DFT results

Within GW (G₀W₀@PBEsol), rubidium bismuth sulfide (RbBiS$_{2}$) (space group R$\bar{3}$m) is found to have a calculated bandgap energy of 2.12 eV. When RbBiS2 (R-3m) is measured, the band gap is 1.36 eV (300 K, thermal gap).
Ga$_{4}$MnKCsO$_{9}$ (space group Cm) was studied in r2SCAN+U, where its calculated bandgap energy equals 2.52 eV.
ScInOCl2 (space group Cmcm) was studied in hybrid DFT (HSE06), where its calculated bandgap energy equals 3.29 eV.
half-Heusler NiHfSi was studied in DFT (r2SCAN), where its calculated bandgap energy equals 0.84 eV.